Computed values

* AlP–GaP heterointerface, (001) orientation, at the in-plane lattice constant of AlP: HSE06 + SOC conduction band offset of GaP with respect to AlP 0.533 eV, valence band offset of AlP with respect to GaP -0.634 eV, computed band gap of AlP 2.25 eV, computed band gap of GaP 2.15 eV [expt.: the interface of AlP with GaP (zincblende): valence band offset 0.55 eV (GaP's edge is the higher)]
* manganese nickel nitride MnNiN [P2<sub>1</sub>2<sub>1</sub>2], SL with (m, n) = (2, 2): MGGAC mean density of states in a window of roughly ±0.4 eV centred on E<sub>F</sub> 0.528 states/eV per atom, spin polarization near the Fermi level 9.18 %, largest atomic spin magnetic moment 2.694 μ_B
* fluorite AmO<sub>2</sub>, phosphorus dopant on an oxygen site, sublattice concentration 1/16: DFT (PBEsol) (remark: doubtful) substitution energy E<sub>sub</sub> 6.79 eV
* rubidium potassium silver fluoride Rb<sub>2</sub>KAgF<sub>5</sub> [C2/m]: r2SCAN meta-GGA NN Ag–F separation 2.05 Å, NN K–F separation 2.72 Å, NN Rb–F separation 2.74 Å
* SrBiGaO4 [Cmcm]: r2SCAN meta-GGA NN Ga–O separation 1.80 Å, NN Bi–O separation 2.15 Å, NN Sr–O separation 2.54 Å
* FePO4 [P21/c]: HSE06 hybrid DFT maximum absolute site-projected moment within Fe spheres 3.89 μ_B, maximum absolute site-projected moment within O spheres 0.11 μ_B [expt.: FePO4 (Pnma): ordered moment 4.15 μB (for Fe, at 2 K, by neutron diffraction, on a powder)]
* lanthanum copper gallium phosphide LaCu<sub>2</sub>GaP [I4mm]: r2SCAN meta-GGA L* value 74, a* value 1, b* coordinate in CIELAB colour space -4, C*<sub>ab</sub> 4
* Sb<sub>2</sub>Se<sub>2</sub>Te [R3m], uniaxially strained by +2.4% along [1-100]: DFT-LDA wavenumber of the lowest-lying optical phonon at the Brillouin zone centre (negative if imaginary) 52.52 cm-1